DFT results

Calculations on the W-Fe compound WFe in Pm3̄m with DFT (r2SCAN) yield a calculated band gap of 0.00 eV.
Calculations on SrPrCuTe3 in Cmcm with r2SCAN+rVV10 (remark: 4f levels left out) yield a calculated band gap of 0.75 eV.
Calculations on silver aluminum telluride (AgAlTe₂) in P3m1 with WC yield a calculated band gap of 0.00 eV. Measurements on AgAlTe2 (I-42d) find a band gap of 2.27 eV (300 K, room-temperature measurement quoted from Tell et al.).
With DFT (r2SCAN), we obtain for the Mg-Ni-Ru-Sn compound Mg₃NiRu₂Sn₃ in P6̄2m a calculated band gap of 0.00 eV.